Q: What does r2SCAN with HSE06 band edges give for a crystalline W3AlN4 electrode on HfO2, with 2 interfacial O atoms per nm² (remark: a learned potential made the glass; doubtful)?
A: The p-type barrier height is 3.10 eV.

Task: estimate the HSE06 result for the point defect Al_Zn in ZnCN2 (No. 122).
Answer: (1+/1-) defect level above the top of the valence band 3.69 eV and (1+/1-) defect level below the bottom of the conduction band 1.23 eV

Q: What does r²SCAN give for YUPt6 (P4/mmm)?
A: The saturation magnetisation μ_0M_s is 0.13 T and the spin polarisation at the Fermi level is 63 %.

Q: What does LDA give for IrO2 (Pa-3)?
A: The mean atomic volume is 9.4 Å³ per atom.
Experiment gives IrO2 (P42/mnm) a volume of 10.68 Å³/atom (diffraction).

Task: estimate the PET-MAD-S 1.6 (machine-learned potential) result for Hf3P (No. 63) (remark: without LO-TO splitting).
Answer: highest-frequency Γ mode without LO–TO splitting 318 cm^-1

Task: estimate the r²SCAN result for the (10-10) facet of Cs2HfF6 (No. 164) (terminated by Cs over F, from the bulk band edges).
Answer: valence band maximum below the vacuum level 7.74 eV

Q: What does r2SCAN+rVV10 give for RbAgPdCl6 (No. 149)?
A: The avg. Bader vol. (Rb) is 28.6 Å^3, the avg. Bader vol. (Ag) is 19.6 Å^3, the avg. Bader vol. (Pd) is 12.7 Å^3 and the avg. Bader vol. (Cl) is 31.1 Å^3.

Q: What does r²SCAN give for Dy4Cu6S9 (No. 164)?
A: The mean atomic volume is 19.3 Å³ per atom.

Task: estimate the r²SCAN result for CrB-type LaGa (No. 63).
Answer: density ρ 6.18 g cm⁻³, cohesive energy 4.08 eV per atom and density of states at the Fermi energy 0.65 per eV per atom

Q: What does HSE06 + spin-orbit coupling give for hole-type charge carriers in ordered Mg0.75Zn0.25O (No. 166)?
A: The maximum PF/τ at 300 K is 13 ×10¹⁰ W/(m K² s), the maximum PF/τ at 600 K is 34 ×10¹⁰ W/(m K² s) and the maximum PF/τ at 900 K is 53 ×10¹⁰ W/(m K² s).

Task: estimate the r2SCAN+rVV10 result for CePdBi (No. 216).
Answer: d_NN(Ce–Pd) 2.96 angstrom and d_NN(Pd–Bi) 2.96 angstrom

Q: What does r2SCAN+rVV10 give for AgBeCl4 (No. 82)?
A: The theoretical band-gap energy is 0.44 eV.

Task: estimate the r2SCAN + spin-orbit coupling result for hole-type charge carriers in LuPdAs (No. 189) (remark: The undoped crystal's own electrons and holes change the coefficient by 10 μV/K or more up to 10²⁰ per cm³ at 300 K, up to 10²¹ at 600 K and up to 10²¹ at 900 K, and the second set's often at heavier doping and lower temperature too. Those values, of which some even have their sign reversed, hang on the overlap, and on giving electrons and holes the same relaxation time. r2SCAN can close a real gap. HSE06 gives these bands no gap).
Answer: thermopower at 300 K for a doping level of 1e+18 cm⁻³ -7 μV/K, thermopower at 300 K for a doping level of 1e+19 cm⁻³ -7 μV/K, thermopower at 300 K for a doping level of 1e+20 cm⁻³ -2 μV/K and thermopower at 300 K for a doping level of 1e+21 cm⁻³ 29 μV/K

Task: estimate the r²SCAN result for Hg2ZnO3 (No. 36) (remark: has imaginary modes; without LO-TO splitting).
Answer: highest-frequency Γ mode without LO–TO splitting 522 cm^-1

Task: estimate the HSE06 result for NaCaLaCl6 (No. 163).
Answer: theoretical minimum direct energy gap 6.31 eV and theoretical fundamental gap including spin–orbit effects 6.09 eV

Q: What does r2SCAN with HSE06 band edges give for the point defect Li_Sr in SrY2Si3O10 (No. 2) (remark: further charges may be stable)?
A: The ZPL of the conduction-band-to-defect transition (initial charge state 0) is 5.01 eV, the d_FC (electron capture, initial charge state 0) is 1.39 eV, the ⟨ħω⟩ (e⁻ capture, initial q = 0) is 71 meV, the lower-bound estimate of the Huang–Rhys parameter S for electron trapping in charge state 0 is 19.6, the classical activation energy for non-radiative electron capture by a centre of charge 0 is 2.34 eV and the free-to-bound emission peak (radiative electron capture, initial q = 0) is 3.61 eV.

Task: estimate the r2SCAN+U result for RbNpCl5 (No. 15).
Answer: abs(m_spin) on Np (SOC) 2.70 μ_B

Q: What does PBEsol give for IrCu2 (No. 189) (remark: without LO-TO splitting)?
A: The highest-frequency Γ mode without LO–TO splitting is 231 cm^-1.

Task: estimate the r2SCAN+rVV10 result for the (0001) facet of trigonal GeSb2Te4.
Answer: valence band maximum below the vacuum level 5.05 eV

Task: estimate the r2SCAN, for the best-conducting or the mean polarisation result for Sc3FeC4 (No. 71) (remark: above a zero of ε1 at 0.47 eV that is too damped to count).
Answer: lowest plasmon energy for the most conductive or the average polarisation 21.63 eV

Q: What does r2SCAN+rVV10 give for CaSc4Sb5 (No. 71)?
A: The bulk modulus K is 64 GPa.

Task: estimate the r²SCAN result for Ti5NbZn6 (Immm).
Answer: Ti 3d contribution to N(E_F) in states per eV per Ti atom 0.87, Nb 4d contribution to N(E_F) in states per eV per Nb atom 0.86 and Zn 3d contribution to N(E_F) in states per eV per Zn atom 0.016

Q: What does r²SCAN give for NaEr(PO4)F (No. 12)?
A: The stiffness coefficient c44 is 51.8 GPa, the stiffness coefficient c55 is 79.9 GPa, the stiffness coefficient c66 is 32.9 GPa, the stiffness coefficient c15 is 8.0 GPa, the stiffness coefficient c25 is -15.2 GPa and the stiffness coefficient c35 is 6.3 GPa.

Q: What does r²SCAN give for Fe2Pd3 (No. 63)?
A: The formation enthalpy is -0.11 eV per atom.

Q: What does r2SCAN+rVV10 give for a film of tetragonal YSi2(001) on SnO(001)?
A: The shortest interatomic distance across the interface is 3.09 angstrom and the interfacial dipole shift is 0.49 eV.

Task: estimate the r²SCAN result for the (10-10) facet of La9In3C2 (No. 164) (terminated by a half layer of LaIn over 2 La).
Answer: isotropic part of the surface stress tensor (positive for tension) 0.6 N/m

Task: estimate the r2SCAN+rVV10 result for the (210) facet of (BF3)(PF3) (No. 198) (a different cut).
Answer: specific surface energy 0.07 J/m^2

Q: What does r2SCAN+rVV10 give for a film of KNdS2(10-14) on Ca4P2O(110)?
A: The work of separation is 0.487 J/m^2, the shortest interatomic distance across the interface is 2.70 angstrom and the interfacial dipole shift is 0.555 eV.

Q: What does r2SCAN with HSE06 band edges give for N on O's site in 2H-CuAlO2 (P63/mmc) (remark: further charges may be stable)?
A: The (0/1-) defect level above the top of the valence band is 0.83 eV and the (0/1-) defect level below the bottom of the conduction band is 2.66 eV.

Task: estimate the r2SCAN+rVV10 result for LaAlBi2 (No. 191).
Answer: reflectivity for light of wavelength 450 nm 51 %, reflectivity for light of wavelength 550 nm 51 %, reflectivity for light of wavelength 633 nm 55 % and reflectivity for light of wavelength 650 nm 55 %

Task: estimate the PET-MAD-S 1.6+D3(BJ) (machine-learned potential) result for CH5NO2 (No. 7) (external pressure of 3 GPa).
Answer: min. optical phonon freq. at Γ (imag. as negative) 52.18 cm^-1

Q: What does r2SCAN-L give for SrCo3Ge2 (No. 191)?
A: The DOS within ~0.4 eV of E_F is 0.844 states/eV per atom.